| crystal | symmetry | case | measured | method | remark | result |
|---|---|---|---|---|---|---|
| Ge2NiF6 | P-3 | - | - | SCAN0 | - | largest local spin magnetic moment μ_spin 1.840 μ_B |
| Al3CuAuNiZr3 | P-6, hexagonal | - | - | vdW-DF2 | - | ΔE_f -0.57 eV/atom |
| Ga2Co3La | P6/mmm, hexagonal | (10-10)-oriented surface, outermost layer LaCoGa2, subsurface 2 Co | - | r²SCAN | - | workfunction 3.49 eV |
| C36H34O2 | P-1 | - | - | r²SCAN+rVV10 | - | band-gap shift per unit pressure -77.8 meV/GPa; theoretical band gap volume deformation potential 0.99 eV; theoretical logarithmic volume derivative of the minimum direct bandgap 0.46 eV; bulk modulus under hydrostatic loading 12.7 GPa |
| ZrHf3O8 | P-1, triclinic | T = 300 K | - | r²SCAN | - | ω at 50% κ_ph accumulation 70 cm⁻¹; ω at 90% κ_ph accumulation 248 cm⁻¹ |
| La6AsTe3S2 | C2/m, monoclinic | - | - | r²SCAN+rVV10 | - | absorptive part of the interband relative permittivity at 3 eV 4.9; absorptive part of the interband relative permittivity at 5 eV 8.1 |
| ZnLi2GeO4 | Pc, monoclinic | - | - | r²SCAN | - | minimum germanium–oxygen bond distance d_min 1.76 Å; minimum lithium–oxygen bond distance d_min 1.94 Å; minimum zinc–oxygen bond distance d_min 1.95 Å |
| AgPO3 | P2_1/c, monoclinic | Cl_O center, at (0.12, 0.49, 0.67), Wyckoff 4e, for the growth condition that minimizes the defect's E_f | - | r²SCAN with HSE06 band edges | - | defect formation energy at mid-gap 1.61 eV |
| CdCu2SiS4 | I-42m, tetragonal | - | CdCu2SiS4 (Pmn21): volume 19.24 Å³/atom (diffraction) | r²SCAN+rVV10 | - | V/N 18.9 Å³/atom |
| MoNbS4 | R3m, rhombohedral | superlattice with 2/2 periodicity | - | r²SCAN+D3(BJ) | - | DOS within ~0.4 eV of E_F 0.357 states/eV per atom |
| Zr3TaC2N2 | R-3m | +2% biaxial strain in the (0001) plane | - | TPSS | - | DOS within ~0.2 eV of E_F 0.306 states/eV per atom |
| GaY2Si2 | P4/mbm, tetragonal | - | - | r²SCAN | - | ΔE_f -0.73 eV/atom |
| InGeSe3 | R-3, rhombohedral | - | - | r²SCAN | - | V/N 26.8 Å³/atom |
| Sn4Sb2Te | R-3m, rhombohedral | - | - | r²SCAN, from the optical spectrum | - | intraband plasma frequency 3.37 eV |
| Sr3PdIrO6 | C2/c | (010) surface, ending in Sr2O2 over Sr, from the bulk band edges | - | HSE | - | surface IP 3.34 eV |
| MgCa2N2 | P2_1/c, monoclinic | - | - | r²SCAN shifted to the HSE06 gap | - | n (λ = 589 nm, E at 27° to c) 2.36; refractive index along the b axis at 589 nm 2.39; refractive index at 589 nm for light polarized at 20° to a 2.56 |
| Sn2BeMgP4 | I-4, tetragonal | - | - | HSE06+D3 | - | theoretical lowest direct bandgap 1.89 eV; ρ 3.84 g/cm^3; formation energy ΔE_cp relative to the most competing phases 41 meV atom⁻¹ |
| Ga4AuPd3 | R3, rhombohedral | - | - | r²SCAN | - | R(450 nm) 58 %; R(550 nm) 62 %; R(633 nm) 61 %; R(650 nm) 61 % |
| CoLa2MgO6 | R-3, rhombohedral | Ir_Co center, substituted fraction x = 1/4 | - | r²SCAN+rVV10 | - | ΔE_sub 0.94 eV |
| InZn2Cu3Hf3Mg3 | Imm2, orthorhombic | - | - | BEEF-vdW | - | DOS within ~0.4 eV of E_F 0.383 states/eV per atom; alloy formation enthalpy from the F-43m parent compounds MgHfCuZn and MgHfCuIn -0.541 meV atom⁻¹ |
| WBaS4 | P2_1/c, monoclinic | - | - | DD-RSH-CAM with spin-orbit coupling | - | theoretical bandgap 3.21 eV |
| In6Br5Cl | Immm, orthorhombic | - | - | r²SCAN+rVV10 | - | energy above the hull (EAH) 52 meV atom⁻¹; cohesion energy 2.78 eV/atom; ρ 5.25 g/cm^3 |
| Mn4Ti5 | I4/mmm, tetragonal | - | - | GGA-PBEsol | - | ρ 6.40 g/cm^3; formation energy ΔE_cp relative to the most competing phases 17 meV atom⁻¹; total density of states (TDOS) at E_F 1.06 per eV per atom |
| HfS2 on InSe | - | - | - | r²SCAN+rVV10 with HSE06 band edges | this method failed a lab check: barrier for holes | valence band discontinuity ΔE_v (positive if higher in InSe) 0.395 eV |
| Mn2LiSbO6 | R3, rhombohedral | - | - | r²SCAN+U | - | energy above the hull (EAH) 42 meV atom⁻¹; ρ 5.13 g/cm^3; ΔE_f with SOC -1.937 eV/atom |
| Cu2PtBa | R3m, rhombohedral | - | - | r²SCAN | - | L* (CIELAB colour) 74; colour parameter a* -1; b* coordinate in CIELAB colour space -1; CIE 1976 a,b chroma 2 |
| Sn3Fe2Mn | Cmmm, orthorhombic | - | - | r²SCAN | - | J_s 0.78 T; spin polarisation P(E_F) -14 % |
| GaAl3N4 | Pm | N on Al's site, site 1b at 1.0 0.5 0.5 | - | r²SCAN with HSE06 band edges | - | no. of unpaired electrons for defect charge +2 0.00; no. of unpaired electrons for defect charge +1 1; no. of unpaired electrons for defect charge 0 0.00; no. of unpaired electrons for defect charge -1 1; no. of unpaired electrons for defect charge -2 0.00; no. of unpaired electrons for defect charge -3 1 |
| ZnN2O6 | Pa-3, cubic | - | - | r²SCAN | - | Zn 3d orbital occupancy per atom 10; band center ε_3d − E_VBM of occupied Zn states -4.39 eV; N 2p orbital occupancy per atom 1.8; band center ε_2p − E_VBM of occupied N states -7.93 eV; O 2p orbital occupancy per atom 4.5; band center ε_2p − E_VBM of occupied O states -3.42 eV |
| Nb2C | P-3m1, trigonal | -1.2% [0001] uniaxial strain | - | r²SCAN | - | lowest zone-centre optic mode frequency (negative when imaginary) 156.6 cm⁻¹ |
| Mg3SnP2Se2 | P3m1 | - | - | r²SCAN+rVV10 | - | total magnetic moment per atom 0.00 Bohr magnetons per atom |
| MgO | F-43m | - | MgO (rock-salt, Fm-3m): band gap 7.8 eV (approximate) | HSE | - | theoretical bandgap 5.29 eV |